| formula | symmetry | case | expt. | functional | result |
|---|---|---|---|---|---|
| monoclinic wolframite scandium niobate | - | - | optical gap 4.8 eV (from a fit with excitons, not a Tauc plot, at room temperature, by diffuse reflectance, on a powder) | DFT-HSE06 | computed band gap E$_g$ 5.14 eV |
| RhFeSr$_2$O$_6$ | I4/m | - | - | DFT-r2SCAN | ΔE$_f$ -2.05 eV/atom |
| YMn2B2 | I4/mmm | - | - | DFT-r2SCAN | maximum magnetic moment on an individual atom 2.94 μB; net magnetization 0.00 T; magnitude of the spin polarization at the Fermi level 0.0 %; magnetic energy difference ΔE = E$_{other}$ − E$_{FM}$ (lowest-energy other order) -69.2 meV per magnetic atom |
| Rb2AuRhCl6 | Fm-3m | - | - | DFT-r2SCAN | ρ 4.50 g/cc; cohesive energy 3.10 eV/atom |
| WMoN$_2$ | P3m1 | S$_\text{N}$ (site 2 of 4), 1 of 16 replaced | - | r2SCAN+D3(BJ)-ATM | density of states within about 0.4 eV of the Fermi energy 0.390 states/eV per atom |
| Cs2SnI6 | Fm-3m | - | - | DFT-r2SCAN | principal EFG component V$_{zz}$ at I 57.35 10²¹ V/m²; η$_Q$(I) 0.00; ¹²⁷I NQR frequency ν$_2$ (±3/2 ↔ ±5/2) 286.2 MHz |
| KSnP | P63mc | - | - | r2SCAN+rVV10, averaged at 300 K | average hole effective mass 0.50 m_0 |
| Mg2Mn3Fe7O16 | Pm | - | - | r2SCAN+U | mean atomic volume 11.0 Å³/atom |